compound  symmetry  system  functional  remark  result  measured
Zn3Rb2O4  C2/c  -  r2SCAN  -  Rb RMS displacement per axis at 298 K 0.118 angstrom; Zn RMS displacement per axis at 298 K 0.090 angstrom; O RMS displacement per axis at 298 K 0.097 angstrom  -
ZnGdPO  R-3m  -  r2SCAN  -  V_zz at the Gd nucleus 0.47 ×10²¹ V/m²; η_Q(Gd) 0.02; absolute value of the nuclear quadrupole coupling constant of gadolinium 14.5 MHz; frequency of the uppermost Gd NQR line 7.27 MHz; V_zz at the Zn nucleus 3.25 ×10²¹ V/m²; η_Q(Zn) 0.00  -
kieserite-type CoSeO4·H2O  -  -  r2SCAN+rVV10  -  density ρ 3.91 g/cc; energy relative to competing phases 20 meV/atom; cohesion energy 3.96 eV per atom  -
TaZr4ScSi4  P4/m  -  PET-OMat-S (machine-learned potential)  -  formation energy per atom -0.84 eV per atom  -
CdNi2Sc  Fm-3m  constrained to the ScPd2Cd lattice  SevenNet-l3i5 (machine-learned potential)  -  bulk modulus B_0 51 GPa  -
InCdSbTe  R3m  -  r2SCAN+rVV10  -  total magnetic moment per atom 0.00 μB/atom  -
Sc3Sb2  P4/nmm  -  r2SCAN  the magnetic order is undecided  largest atomic magnetic moment 0.37 Bohr magnetons; μ_0M_s 0.05 T; magnitude of the spin polarisation P at the Fermi energy 28 %; energy of the lowest non-ferromagnetic order relative to the ferromagnetic state 0.0 meV per magnetic atom  -
BaAu6Ge3  R3  -  r2SCAN  -  5p orbital population per Ba atom (occupied states) 6.0; mean energy of the filled barium 5p states measured from the Fermi level -13.79 eV; 5d orbital population per Au atom (occupied states) 9.7; mean energy of the filled gold 5d states measured from the Fermi level -4.78 eV; 4s orbital population per Ge atom (occupied states) 1.7; mean energy of the filled germanium 4s states measured from the Fermi level -8.64 eV  -
CuLiO  I4/mmm  -  strained cells' levels (r2SCAN, without spin-orbit coupling)  -  deformation potential constant for holes 0.6 eV  -
BiInRb2I6  R3  -  PBEsol  -  V/N 46.5 Å^3/atom  -
CaZn5Al7  Imm2  -  r2SCAN  metallic, and in good metals electrons carry most of the heat  B/G ratio 3.90; longitudinal sound velocity 4.95 km/s; v_t 2.17 km/s; average speed of sound 2.45 km/s; θ_D 286 K; minimum lattice thermal conductivity 0.79 W/m-K  -
rhombohedral perovskite lanthanum chromite  -  -  r2SCAN+U and HSE06  -  static dielectric constant ε_0 24.6  -
C10H7F2N3O  P-1  -  r2SCAN+rVV10  -  C44 7.4 GPa; C55 9.5 GPa; C66 6.8 GPa; C14 -0.6 GPa; C15 2.9 GPa; C16 -1.0 GPa  -
Ca2Co4Ge3P  P4mm  -  r2SCAN+rVV10  -  V/N 15.3 Å^3/atom  -
MgSrSi  P63/mmc  -  r2SCAN  -  effective mass of electrons 0.22 m_0  -
Ru6AgPt  P2/m  constrained to the CoAgRu6 lattice  PBEsol  -  Debye temperature Θ_D from the average sound velocity 496.9 K  -
amorphous hafnium titanium oxide (Hf0.75Ti0.25O2)  -  -  r2SCAN+rVV10  a learned potential made the glass; this method failed its lab check; its conductivities tend to be low  Allen–Feldman κ at 600 K 1.04 W/m-K  -
ordered Mg0.25Cd0.75Te  Amm2  -  r2SCAN+rVV10 and r2SCAN  -  highest longitudinal piezoelectric constant e 0.13 C/m2; longitudinal d_max 3.4 pC/N; max. shear d coefficient 5.9 pC/N; abs(d_h) 0.1 pC/N; largest longitudinal piezoelectric voltage constant 40.1 mV m/N; maximum piezoelectric coupling k² for the thickness mode 0.3 %  -
Bi2In2Te5  P-3m1  -  SCAN+rVV10  -  formation energy per atom -0.22 eV per atom  -
Ni2SbTe2  P63/mmc  -  r2SCAN+rVV10  -  √⟨u_c²⟩ of Ni at 298 K 0.095 angstrom; r.m.s. amplitude of thermal vibration of Ni transverse to the c-axis at T = 298 K 0.086 angstrom; √⟨u_c²⟩ of Sb at 298 K 0.099 angstrom; r.m.s. amplitude of thermal vibration of Sb transverse to the c-axis at T = 298 K 0.076 angstrom; √⟨u_c²⟩ of Te at 298 K 0.094 angstrom; r.m.s. amplitude of thermal vibration of Te transverse to the c-axis at T = 298 K 0.088 angstrom  -
SrIrSn  C2/m  -  r2SCAN  -  shear modulus G 25.9 GPa; Young modulus 66.8 GPa; Poisson ratio 0.29; density ρ 8.35 g/cc; B 51.4 GPa; elastic anisotropy index Aᵁ 1.3  -
GaZnGeN3 (100)  P21  -  r2SCAN  -  γ_surf 1.74 J/m²  -
RbLiNpCl5  C2/c  -  r2SCAN+rVV10  -  energy above hull (E_hull) 82 meV/atom; cohesion energy 4.05 eV per atom; density ρ 3.45 g/cc; ΔH_f (incl. SOC) -2.283 eV per atom  -
Cs2Ag3Bi2  R-3m  -  r2SCAN  -  V/N 46.3 Å^3/atom  -
TiFeN  P4/nmm  spins parallel  sX-LDA  -  max. atomic spin moment m_s 3.552 Bohr magnetons  -
zinc-blende ZnS (110)  F-43m  -  band alignment in G0W0 (on r2SCAN's bands)  -  surface ionization energy (G0W0) 7.34 eV; depth of the G0W0 conduction band minimum below the vacuum level at the most stable surface 3.64 eV  surface ionisation energy 7.5 eV ((110) face, photoemission), surface electron affinity 3.8 eV ((110) face, photoemission ionisation energy minus band gap)
Ba3Sr3ZrO8  C2/m  -  GW (G₀W₀@HSE06)  -  computed E_g 4.80 eV  -
Zn5HgTe6  C222  -  PET-MAD-S 1.6 (machine-learned potential)  -  lowest zone-centre optic mode frequency (negative when imaginary) 36.37 cm-1; mean phonon thermal conductivity κ_ph at a temperature of 300 K 3.944 W/m-K; lattice thermal conductivity (κ_xx + κ_yy + κ_zz)/3 at 300 K with one isotope per element 4.018 W/m-K  -
FrRuF6  R-3m  -  r2SCAN  -  formation energy per atom -2.39 eV per atom  -
RuMn4V5  P4/mmm  -  r2SCAN  -  formation energy per atom -0.24 eV per atom  -
NaGaO2  I-42d  -1% biaxial strain in the (100) plane  PBEsol  -  V/N 12.8 Å^3/atom  unstrained NaGaO2 (Pna21): volume 13.12 Å³/atom (diffraction)
Sn2BF7  Pnma  -  r2SCAN+rVV10  -  b-axis hole mass m_h,b 6.1 m_0; a-axis hole effective mass 7.8 m_0; m_h* (∥ c) 11 m_0  -